ordered AlSb0.4As0.6 (space group Cm) was studied in PET-OMAD-S (machine-learned potential), where its atomic volume equals 25.2 Å³/atom.
Within r2SCAN+rVV10, Na1 Sc3 Se4 (space group P63/mmc) is found to have an atomic volume of 21.5 Å³/atom.
Ag1 Ga1 Mg2 O4 (space group I-42m) was studied in PBEsol, where its atomic volume equals 12.6 Å³/atom.
CuAlTe2 (space group I-42d) (+3% biaxial strain in the (100) plane) was studied in r2SCAN0, where its atomic volume equals 27.9 Å³/atom.
As1 Hf1 P1 Ti1 (space group P63mc) was studied in revTPSS, where its atomic volume equals 17.2 Å³/atom.
Co1 Cr1 Rh2 (space group Pmmm) was studied in r2SCAN, where its atomic volume equals 13.1 Å³/atom.
CsMg2Pb2As3 (space group Pmmm) was studied in PBEsol, where its atomic volume equals 30.4 Å³/atom.
Al1 Mo6 Si1 (space group P4/mmm) was studied in PBEsol, where its atomic volume equals 14.9 Å³/atom.
Within r2SCAN, Fe1 Ir4 Sn1 Zn2 (space group P4/mmm) is found to have an atomic volume of 14.3 Å³/atom.
Within r2SCAN, a random alloy of Ca0.75Ce0.25Rh2 (space group Fd-3m) is found to have an atomic volume of 17.6 Å³/atom.
Co4 Pd1 Pt1 (space group P3m1) was studied in PET-OMat-S (machine-learned potential), where its atomic volume equals 12.7 Å³/atom.
B6 Nb2 W1 (space group R-3m) was studied in optB88-vdW, where its atomic volume equals 9.2 Å³/atom.
Within PET-OMAD-S (machine-learned potential), Zr4Pt7Ge6 (space group Im-3m) (at 10 GPa) is found to have an atomic volume of 15.7 Å³/atom.
α-Zn3P2 (space group P42/nmc) was studied in r2SCAN, where its atomic volume equals 18.3 Å³/atom. As measured, it has a volume of 18.59 Å³/atom (diffraction).
Within PBEsol, ordered Ta0.25Nb0.75N (space group Cmm2) is found to have an atomic volume of 10.7 Å³/atom.
Ac2 La1 O6 Rb3 (space group C2/m) was studied in r2SCAN, where its atomic volume equals 20.9 Å³/atom.
Within r2SCAN, La5 Rh3 Se2 (space group Cmmm) is found to have an atomic volume of 26.5 Å³/atom.
Within PBEsol, plutonium(III) oxysulfide (space group P-3m1) (+1.6% uniaxial strain along [0001]) is found to have an atomic volume of 16.6 Å³/atom. When unstrained Pu2O2S (P-3m1) is measured, the volume is 18.13 Å³/atom (diffraction).
Ba3 Ge1 O4 (space group Pmn21) was studied in r2SCAN, where its atomic volume equals 20.4 Å³/atom.
Zr8W (space group I4/mmm) was studied in r2SCAN, where its atomic volume equals 22.2 Å³/atom.
Within r2SCAN+rVV10, Ga1 I5 Y4 (space group C2/m) is found to have an atomic volume of 33.5 Å³/atom.
Within r2SCAN, Cs6 F2 O8 S1 Te1 (space group F-43m) is found to have an atomic volume of 24.8 Å³/atom.
Within r2SCAN+rVV10, Eu1 La1 Se2 (space group R-3m) is found to have an atomic volume of 27.9 Å³/atom.
Within PBE, CdI2-type titanium dichloride (space group P-3m1) is found to have an atomic volume of 24.4 Å³/atom.
Within HSE06, Ba4Sn3Ge9 (space group Cm) (-0.8% uniaxial strain along [001]) is found to have an atomic volume of 26.3 Å³/atom.
Pt7 Sb1 (space group Fm-3m) was studied in rev-vdW-DF2, where its atomic volume equals 16.1 Å³/atom.
Within r2SCAN, La4 Ru1 Sn3 (space group Pmm2) is found to have an atomic volume of 30.3 Å³/atom.
Within r2SCAN+rVV10, C15H14BrN2O3V (space group Pc) is found to have an atomic volume of 10.2 Å³/atom.
N2 Ta1 Ti2 V1 (space group P4mm) was studied in MS1, where its atomic volume equals 11.9 Å³/atom.
Within PET-OMAD-S (machine-learned potential), Ni2 Sc1 Y5 Zn4 (space group C2/m) (+2% biaxial strain in the (001) plane) is found to have an atomic volume of 20.6 Å³/atom.
As2 Ca2 Zn1 (space group Pm) was studied in r2SCAN, where its atomic volume equals 23.2 Å³/atom.
Within PBEsol, Mg1 Nb1 Ni1 Ru1 (space group F-43m) is found to have an atomic volume of 14.4 Å³/atom.